{"compound": "Cu1 Hf1 Si1", "space_group": "Pnma", "system": "(100) facet, outermost layer Cu, subsurface Si", "method": "r2SCAN", "work function φ [eV]": 4.72}
{"compound": "Co1 Y8 Zn2", "space_group": "C2/m", "method": "r2SCAN", "Y 4d PDOS at E_F (states/eV/Y atom)": 0.55, "Co 3d PDOS at E_F (states/eV/Co atom)": 0.25, "Zn 3d PDOS at E_F (states/eV/Zn atom)": 0.008}
{"compound": "As1 Sb1 Sn1 Zn1", "space_group": "Cc", "system": "H at an interstitial site (H_i), in the growth that favours it most", "method": "r2SCAN+rVV10 with HSE06 band edges", "remark": "further charges may be stable", "E_form at the VBM (q = +1) [eV]": 1.41, "E_form at the VBM (q = -1) [eV]": 2.27}
{"compound": "C20H8S2", "space_group": "P21/c", "system": "at 4 GPa", "observed": "C20H8S2 (P21/c) at ambient pressure: volume 10.75 Å³/atom (173 K, diffraction)", "method": "PET-MAD-S 1.6+D3(BJ) (machine-learned potential)", "V/N [Å3/atom]": 8.9}
{"compound": "AgCd2InSe4", "space_group": "I-42m", "system": "Y on Cd's site", "method": "DD-RSH-CAM", "trap level E_t − E_v (+/0) [eV]": 1.63, "trap depth E_c − E_t (+/0) [eV]": 0.01}
{"compound": "Ni1 O6 Pt2 Zn1", "space_group": "Cmmm", "method": "r2SCAN+U", "d_NN(Ni–O) [Å]": 1.84, "d_NN(Pt–O) [Å]": 2.01, "d_NN(Zn–O) [Å]": 2.11}
{"compound": "amorphous Hf55Zr29Si16 oxide", "method": "r2SCAN+rVV10", "remark": "a learned potential made the glass", "mass density [g/cc]": 7.18}
{"compound": "Al2 Am1 Ce1 O6", "space_group": "Imm2", "method": "r2SCAN+U", "magnetic moment per atom [μB per atom]": 0.70}